Simulation summary

compound & space group & case & functional & remark & result & expt. \\
\hline
Cl2 Co2 O5 Sr3 & Immm, orthorhombic & - & DFT (PBE) & - & maximum local magnetic moment 1.96 μB; saturation magnetisation μ_0M_s 0.00 T; spin polarization ratio at the Fermi energy (absolute value) 0.0 %; magnetic energy difference ΔE = E$_{other}$ − E$_{FM}$ (lowest-energy other order) -91 meV per magnetic atom & - \\
LaPtSi3 & I4mm & - & r2SCAN meta-GGA & - & theoretical density 7.56 g/cm³; ΔE vs. competing phases -2 meV/atom; cohesive energy of the solid 5.60 eV/atom; density of states at the Fermi level 0.25 per eV per atom & - \\
GaAs, doped with 10^19.2 cm⁻³ Zn, grown at 850 °C with anion share 0.48 & - & - & VASP (PBEsol with hybrid band edges) & - & log10 of the free hole concentration p in cm⁻³ 19.20; log₁₀ of the solubility C$_{sol}$ in cm⁻³ 19.98; supersaturation Δμ -0.350 eV & - \\
Cd1 La2 Mg3 & P6$_{3}$/mmc, hexagonal & - & r2SCAN meta-GGA & - & maximum local magnetic moment 0.13 μB; saturation magnetisation μ_0M_s 0.05 T; spin polarization ratio at the Fermi energy (absolute value) 5 %; magnetic energy difference ΔE = E$_{other}$ − E$_{FM}$ (lowest-energy other order) 4 meV per magnetic atom & - \\
B1 CdS & - & neutral Li$_{\mathrm{i}}$ defect, calculated in a cell of 32 atoms & optB88-vdW & doubtful & net spin magnetization integrated over the cell 0.001 μB; largest single-site spin moment (m$_{max}$) 0.000 μB & - \\
WC & Fm-3m & - & DFT-LDA & - & V/N 10.2 Å³/atom & WC (P-6m2): volume 10.38 Å³/atom (300 K, diffraction) \\
Ge2 Hf2 Sb1 Te1 & P4mm, tetragonal & - & r2SCAN meta-GGA & - & magnetic moment per atom 0.00 μ_B/atom & - \\
VCo3 & Fm-3m & - & r2SCAN meta-GGA & - & theoretical density 8.25 g/cm³; ΔE vs. competing phases 70 meV/atom; cohesive energy of the solid 4.72 eV/atom; density of states at the Fermi level 1.18 per eV per atom & - \\
Cr1 F6 Fe1 & R$\bar{3}$, rhombohedral & start: HSE06 & G₀W₀@HSE06 & - & E$_{g}$ (G0W0/HSE06) 6.01 eV; G0W0/HSE06 lowest spin-allowed direct bandgap 6.01 eV; exchange splitting of the conduction band minimum from G0W0 on top of HSE06 2.41 eV; VBM exchange splitting ΔE$_{ex}$ (G₀W₀/HSE06) 1.67 eV & - \\
La2 S1 Te2 & Cmc2$_{1}$, orthorhombic & - & r²SCAN+rVV10 & - & total (electronic + ionic) dielectric constant 16.3 & - \\
Al1 Ga2 In3 S3 Se3 & Cm, monoclinic & isolated sheet, 1L nanosheet & PBE+D3(BJ) & - & cleavage energy E$_{cl}$ 0.32 J m⁻² & - \\
In1 Lu1 N2 & R$\bar{3}$m, rhombohedral & - & r2SCAN meta-GGA & - & theoretical density 10.16 g/cm³; ΔE vs. competing phases 93 meV/atom; cohesive energy of the solid 5.07 eV/atom & - \\
CsCl-type AuMg & - & - & r2SCAN meta-GGA & - & V/N 17.5 Å³/atom & volume 17.48 Å³/atom (diffraction) \\
Cs1 K1 S2 Te1 & Cmc2$_{1}$, orthorhombic & - & r²SCAN+rVV10 & - & frequency of the softest optical mode at the Brillouin-zone center 42 cm⁻¹; top of the phonon spectrum at Γ with the LO–TO correction applied 347 cm⁻¹; average polar-mode frequency ⟨ω⟩ 70 cm⁻¹ & - \\
WRuGe2 & Fm-3m & - & DFT (PBE) & - & V/N 14.9 Å³/atom & - \\
Ag1 Pt1 Te4 & P$\bar{3}$m1, trigonal & - & r²SCAN+rVV10 & - & rigidity modulus 24 GPa; Young's modulus (Y) 66 GPa & - \\
In1 O14 P4 Sb1 & Pna2$_{1}$, orthorhombic & - & HSE06 hybrid DFT & - & theoretical energy band gap 5.42 eV & - \\
Al1 Ga1 N2 & P3m1, trigonal & - & revTPSS & - & V/N 11.0 Å³/atom & - \\
O3 Te1 & P4$_{1}$, tetragonal & - & DFT (PBE) & - & V/N 17.6 Å³/atom & O3 Te1 (R-3c): volume 11.27 Å³/atom (diffraction) \\
RaBaO2 & R-3m & - & r2SCAN meta-GGA & - & V/N 22.4 Å³/atom & - \\
Hf1 O3 Rb2 & Cmcm, orthorhombic & - & HSE06 hybrid DFT & - & theoretical direct band gap 5.08 eV & - \\
Br1 Nb1 O2 & Pmn2$_{1}$, orthorhombic & - & r²SCAN+rVV10 & - & theoretical density 4.12 g/cm³; ΔE vs. competing phases 163 meV/atom; cohesive energy of the solid 5.70 eV/atom & - \\
Ca2BeWO6 & I4/m & - & HSE06 hybrid DFT & - & magnetic moment per atom 0.00 μ_B/atom & - \\
Ge2 O6 Sn1 & C2/c, monoclinic & - & DFT (PBEsol) & - & minimum distance between any two atoms 1.753 Å & - \\